r2SCAN gives B2 O6 Pb1 Pd1 [R-3] a basal-plane hole effective mass of 1.9 m₀ and a hole mass parallel to the c-axis of 2.8 m₀. r2SCAN+rVV10 predicts that Bi4 La5 S1 [Immm] has a shear modulus of elasticity of 32.5 GPa, a Young's modulus of 82.0 GPa, a Poisson's ratio of 0.26, a D_calc of 7.60 g/cc, a modulus of hydrostatic compression of 57.4 GPa and a universal anisotropy of 1.6. r2SCAN predicts that Ta4Nb3Re [P4/mmm] has an Im ε_inter at ħω = 3 eV of 17 and an Im ε_inter at ħω = 5 eV of 20. r2SCAN+rVV10 predicts that amorphous (Nb0.94Ta0.06)2O5 (remark: a learned potential made the glass; the cells have voids) has a specific heat capacity in the harmonic approximation at 500 K of 0.556 J/g·K and a specific heat capacity in the harmonic approximation at 600 K of 0.577 J/g·K. r2SCAN gives Al1 Ge2 Mg1 Y1 [P3m1] an unscreened Drude plasma energy of 1.77 eV, a lowest principal unscreened plasma frequency of 1.46 eV, a lowest plasmon frequency of 14.78 eV, a solar absorptance of an opaque sample of 53 %, a visible light transmittance of a 10 nm film of 26 % and a bandwidth of hyperbolic dispersion of 0.00 eV. r2SCAN+rVV10 predicts that Ba2 Bi3 La4 N2 [I4/mmm] has a mean Bader effective charge QB of Ba of 1.28 e, a mean Bader effective charge QB of La of 1.54 e, a mean Bader effective charge QB of Bi of -1.73 e and a mean Bader effective charge QB of N of -1.78 e. r2SCAN+U gives Cr2 O6 V1 [Pbcn] a calculated E_CBM − E_VBM in the gapped spin channel of 2.43 eV. r2SCAN predicts that FeB-type YPt [Pnma] has an yttrium phonon band centre of 138 cm^-1 and a platinum phonon band centre of 85 cm^-1. HSE06 predicts that H3 O4 Rb1 Ti1 [R-3] has a calculated band gap of 6.55 eV. r2SCAN+rVV10 gives Ir(111) deposited on ZnO(10−10) (remark: this method failed a lab check: a work of adhesion's change between two substrates) an interface separation energy of 1.70 J m⁻², a work of adhesion (capped at twice the metal surface energy) of 1.70 J m⁻² and a contact angle of 115 degrees. r2SCAN gives K2 Na2 Np1 O4 [C2/m] an electron m* (∥ b) of 0.77 m₀, a me* (5° from [100]) of 0.82 m₀ and an electron effective mass at 5° from the normal to the ab plane of 0.95 m₀. r2SCAN+rVV10 predicts that BiMnSe2I [C2/m] (at 300 K) has a phonon thermal conductivity in the a direction inside one 100 nm grain of 0.61 W m⁻¹ K⁻¹, a κL along b in a single 100 nm grain of 1.2 W m⁻¹ K⁻¹ and a lattice thermal conductivity along the c axis within a single 100 nm grain of 0.61 W m⁻¹ K⁻¹. r2SCAN+rVV10 gives PtSe2 [R-3m] (at 600 K) a median speed of heat-carrying phonons along the lowest-κ direction of 0.70 km s⁻¹ and a median heat-carrier lifetime in the least thermally conductive direction of 32 ps. r2SCAN+SOC predicts that Rb2CuAuBr2Cl4 [I4/mmm] has a valence-band spin splitting Δv of 0.00 meV, a valence-band spin-splitting constant of 0.00 eV Å, a spin-orbit-induced spin splitting in the conduction band of 0.00 meV and a spin-splitting coefficient α for conduction electrons of 0.00 eV Å. vdW-DF2 predicts that Cl2 H1 K1 [R-3m] has a lowest optical phonon frequency at Γ (imaginary shown as negative) of 82.31 cm^-1. r2SCAN with HSE06 band edges gives an O interstitial (O_i) in scandium niobate (ScNbO4) [Pnc2] (in the growth that favours it most) a charge-state +3 formation energy (EF at the VB maximum) of -0.31 eV, a charge-state +1 formation energy (EF at the VB maximum) of 1.59 eV, a charge-state 0 formation energy (EF at the VB maximum) of 2.64 eV, a charge-state -1 formation energy (EF at the VB maximum) of 5.49 eV and a charge-state -2 formation energy (EF at the VB maximum) of 7.43 eV. r2SCAN gives Sr2ZnGa3 [Fmmm] a Sr 4d partial density of states at the Fermi level per eV per Sr atom of 0.65, a Zn 3d partial density of states at the Fermi level per eV per Zn atom of 0.012, a Ga 4s partial density of states at the Fermi level per eV per Ga atom of 0.017 and a Ga 4p partial density of states at the Fermi level per eV per Ga atom of 0.67. r2SCAN predicts that CaFe2O4-type calcium gallate has a cell volume per atom of 10.3 Å³/atom. As measured, CaGa2O4 (P21/c) has a volume of 13.29 Å³/atom (diffraction). r2SCAN+U gives Ba9 Ca3 Fe8 La4 O30 [P1] a bulk modulus of 99 GPa. r2SCAN+rVV10 predicts that Ga1 In1 Mg1 Te4 [I-4] has a stiffness coefficient c11 of 43.3 GPa, a stiffness coefficient c12 of 23.1 GPa, a stiffness coefficient c13 of 23.8 GPa, a stiffness coefficient c33 of 43.4 GPa, a stiffness coefficient c44 of 22.9 GPa and a stiffness coefficient c66 of 23.2 GPa. r2SCAN gives Ac2 Co1 Si3 [Fmmm] an E_f of -0.62 eV atom⁻¹. r2SCAN+rVV10 with dielectric-dependent hybrid r2SCAN band edges gives I-42d ZnSnP2(110) on F-43m CuBr(110) (remark: not checked against measurements) a hole barrier from the film into the substrate of 0.47 eV and an electron barrier from the substrate into the film of -0.42 eV. r2SCAN predicts that Ga1 Ge2 V5 [I4/mcm] (remark: metallic, and in good metals electrons carry most of the heat) has a bulk modulus divided by modulus of rigidity of 1.37, a longitudinal wave velocity of 6.28 km s⁻¹, a transverse elastic wave velocity vt of 3.82 km s⁻¹, an average sound velocity of 4.22 km s⁻¹, a θD of 522 K and a minimum lattice thermal conductivity of 1.3 W m⁻¹ K⁻¹. HSE06 gives the Ag interstitial (Ag_i) in amorphous Al2O3 (mean over sites) (remark: this method missed its lab check; a learned potential made the glass; only 2 of 6 sites gave a value) a vertical defect level above Ev, charge state +1 to 0 of 5.10 eV and a vertical transition level (+1 → 0), depth below the conduction band minimum of 0.38 eV.